According to r²SCAN, RbBeAsO4 (Pna21) has a mean atomic volume of 14.4 Å³ per atom.

According to GGA-PBEsol, Ti4AlC2N3 (R3m) has a mean atomic volume of 9.4 Å³ per atom.

At the LDA level, VBiTe (vanadium bismuth telluride) (Pmn21) (remark: not the ground state) shows a mean atomic volume of 24.1 Å³ per atom.

At the r²SCAN+rVV10 level, Na3BaSr2Sb2As (Amm2) shows a mean atomic volume of 31.1 Å³ per atom.

According to r²SCAN, LiRu2(P2O7)2 (P-1) has a mean atomic volume of 12.0 Å³ per atom.

At the r²SCAN level, In6WO12 (R-3) shows a mean atomic volume of 12.4 Å³ per atom. Measurements on In6WO12 (R-3) find a volume of 12.19 Å³/atom (diffraction).

According to GGA-PBEsol, WV3C4 (tungsten vanadium carbide) (Amm2) has a mean atomic volume of 11.5 Å³ per atom.

At the r²SCAN+rVV10 level, Rb2LaCeSe4 (rubidium lanthanum cerium selenide) (P2/m) shows a mean atomic volume of 33.3 Å³ per atom.

At the r²SCAN level, LaCuSeS (Pmmn) shows a mean atomic volume of 22.9 Å³ per atom.

At the r²SCAN+rVV10 level, BiSbSeTe2 (P2/m) shows a mean atomic volume of 32.0 Å³ per atom.

According to r²SCAN, CeV3O9 (cerium vanadium oxide) (P21/m) has a mean atomic volume of 11.1 Å³ per atom.

At the r²SCAN+rVV10 level, Rb3LiU2S6 (C2/m) shows a mean atomic volume of 27.0 Å³ per atom.

According to HISS, chalcopyrite CuInTe2 (-3% [100] uniaxial strain) has a mean atomic volume of 29.9 Å³ per atom. In experiments on unstrained CuInTe2 (I-42d), the volume is 29.33 Å³/atom (diffraction).

At the vdW-DF3-opt1 level, Ir3NiSi2 (iridium nickel silicide) (P-4m2) shows a mean atomic volume of 14.2 Å³ per atom.

At the r²SCAN level, intermetallic Fe3Sn7 (Im-3m) shows a mean atomic volume of 21.0 Å³ per atom.

According to GGA-PBEsol, ScRh2PtB (scandium rhodium platinum boride) (P4/mmm) has a mean atomic volume of 13.9 Å³ per atom.

According to r²SCAN, CaSn2O4 (Imma) has a mean atomic volume of 15.4 Å³ per atom.

According to r²SCAN, TaNb5C6 (tantalum niobium carbide) (C2/m) has a mean atomic volume of 11.2 Å³ per atom.

According to GGA-PBEsol, Ag6CdHg2Sn3S6Se6 (P1) has a mean atomic volume of 25.6 Å³ per atom.

According to SCAN+rVV10, 1T-TiTe2 (P-3m1) has a mean atomic volume of 27.2 Å³ per atom. In experiments on TiTe2 (P-3m1), the volume is 26.76 Å³/atom (diffraction).

At the r²SCAN level, Y2WCoSi2C (Cm) shows a mean atomic volume of 16.5 Å³ per atom.

According to SOGGA11, Ca5Bi2O2 (P4/mmm) has a mean atomic volume of 25.7 Å³ per atom.

According to r²SCAN, Mo7Tc (Im-3m) has a mean atomic volume of 15.5 Å³ per atom.

At the r²SCAN level, BaSrInGa (Amm2) shows a mean atomic volume of 36.0 Å³ per atom.

At the HSEsol level, HfZrSnC (hafnium zirconium tin carbide) (P-3m1) shows a mean atomic volume of 17.2 Å³ per atom.

At the MACE-MPA-0 (machine-learned potential) level, intermetallic Fe10SnPb (C2/m) shows a mean atomic volume of 13.4 Å³ per atom.

At the r²SCAN level, intermetallic Ru63Zn (Fmm2) shows a mean atomic volume of 13.5 Å³ per atom.

According to r²SCAN, LiCu6Zn3 (P21/m) has a mean atomic volume of 12.2 Å³ per atom.

At the vdW-DF-cx level, intermetallic Rb2KAu3Bi2 (R-3m) (at 1 GPa) shows a mean atomic volume of 30.9 Å³ per atom.

At the HISS+SOC level, Tl2SnMg2Te4 (thallium tin magnesium telluride) (C2/m) shows a mean atomic volume of 33.6 Å³ per atom.

According to EAM (force field), intermetallic CoNi3 (Pmmn) has a mean atomic volume of 11.0 Å³ per atom.

At the r²SCAN level, Sc6InSi2 (Immm) shows a mean atomic volume of 21.3 Å³ per atom.